First-principles data

crystal; space group; case; functional; remark; result; observed
Al2Ga2N3P; P3m1; (0001) plane strained biaxially by +0.8%; HSE06; -; lowest zone-centre optic mode frequency (negative when imaginary) 78.33 cm-1; -
SnSe2 monolayer/Os (0001); -; -; r2SCAN+rVV10; the sheet didn't stay whole; "unrelaxed work of separation W_sep 5.65 J/m2; interface distance d 1.88 Å; contact work function 5.34 eV; vacuum level with the sheet relative to that without it -0.120 eV"; -
Cr4GeN2Zn; P-6m2; -; r2SCAN; -; "largest on-site spin moment (sphere-integrated) 2.27 μ_B; stabilization energy of the best altermagnetic state over the best competing magnetic state -122 meV per magnetic atom"; -
EuMnO3; Pnma; -; r2SCAN+U; -; volume per atom 11 A^3/atom; volume 11.67 Å³/atom (diffraction)
Cu3PdSr3; C2/m; -; r2SCAN; -; "average Bader charge of Sr 1.29 e; average Bader charge of Pd -1.17 e; average Bader charge of Cu -0.90 e"; -
FeO8P2Rb3; C2/m; -; r2SCAN+U; -; "electric field gradient Vzz at Fe 2.69 ×10²¹ V/m²; ηQ(Fe) 0.59; electric field gradient Vzz at P -1.99 ×10²¹ V/m²; ηQ(P) 0.03"; -
InMg8Sn4; Pm-3m; -; r2SCAN; -; bulk modulus 45 GPa; -
Au3CsP2Rb2; R-3m; -; r2SCAN+rVV10; -; "energy above the ground-state hull 0.0 meV/atom; cohesive energy (E_coh) 3.20 eV/atom; density 6.88 g cm⁻³; formation energy per atom including spin-orbit coupling -0.575 eV/atom"; -
ternary skutterudite Ge3Ir2S3; R-3; -; r2SCAN; -; magnetization M 0.0 μB per atom; -
Imma Zn2SnO4(100) [spinel (110)] on F-43m SiC(110); -; -; r2SCAN+rVV10; -; "work of separation (WoS) 2.83 J/m2; shortest distance across the interface 1.63 Å; interfacial dipole shift 0.642 eV"; -
Cu3Ge4InLa2; P-4m2; -; r2SCAN; -; "electric field gradient Vzz at La 5.09 ×10²¹ V/m²; ηQ(La) 0.52; magnitude of the La quadrupole coupling constant 25.3 MHz; highest ν_NQR(La) 5.28 MHz; electric field gradient Vzz at In -5.99 ×10²¹ V/m²; ηQ(In) 0.00"; -
Al2GeS; I-42d; -; r2SCAN + SOC; -; electrical conductivity per relaxation time σ/τ of the undoped material at 900 K 0.0016 ×10¹⁸ per Ω m s; -
AuCs3Ge4; Pmmn; electrons as charge carriers; HSE06 + SOC; -; "largest ratio of power factor to scattering time at 300 K 7.3 ×10¹⁰ W/(m K² s); largest ratio of power factor to scattering time at 600 K 17 ×10¹⁰ W/(m K² s); largest ratio of power factor to scattering time at 900 K 27 ×10¹⁰ W/(m K² s)"; -
CaLa4S5; I4/m; -; r2SCAN+rVV10; -; "ε′(633 nm) -1.7; imaginary part of the relative permittivity at 633 nm 1.7"; -
VCoSi; P-62m; -; HLE17; -; magnetization M 0.7 μB per atom; -
Ag2BeGeSe4; I-4; Ho on Ag's site, site 2c at 0 0.5 0.25; r2SCAN with HSE06 band edges; further charges may be stable; "ZPL energy for hole capture by the +1 charge state 1.03 eV; lattice relaxation energy for hole capture by the +1 charge state 0.39 eV; mean phonon energy Eph for capture of a hole by the +1 charge state 20 meV; classical hole capture barrier from the configuration coordinate diagram (initial charge +1) 0.26 eV; PL peak position for radiative hole capture by the +1 charge state 0.64 eV; photoluminescence linewidth at 300 K for recombination of a valence-band hole with the defect in charge state +1 0.34 eV"; -
KC6O3NH2Cl2(0 0 1); P-1; Cl-terminated, with H beneath; r2SCAN+rVV10; -; "cleavage energy per unit area 12.8 meV/Å^2; direction-averaged surface stress (tensile positive) 0.0 N/m"; -
NaO; C2/m; -; HISS; -; volume per atom 13 A^3/atom; NaO (P-62m): volume 12.48 Å³/atom (diffraction)
Ca2FeN2; C2/m; -; r2SCAN; -; "hole effective mass along the a axis 1.0 m_0; hole effective mass along the b axis 3.2 m_0; out-of-plane hole effective mass (⊥ ab) 48 m_0"; -
Ni8W; I4/mmm; +2.4% [100] uniaxial strain; MEAM (force field); -; volume per atom 11 A^3/atom; -
ordered Sn0.3Ge0.4Si0.3; Imm2; -; r2SCAN; -; volume per atom 25 A^3/atom; -
CsMgO4P; P2_1/c; -; r2SCAN; -; "magnitude of the Mg quadrupole coupling constant 1.98 MHz; highest ν_NQR(Mg) 0.585 MHz; electric field gradient Vzz at P 0.195 ×10²¹ V/m²; ηQ(P) 0.70"; -
ordered LaPtSb0.5As0.5; C2/m; -; HSE06; -; formation energy per atom -1.5 eV/atom; -
SrSn3Te4; P4/mmm; -; HSE06; -; "calculated smallest valence-to-conduction band separation at the same k-point 0.53 eV; calculated energy gap including spin-orbit interaction 0.27 eV"; -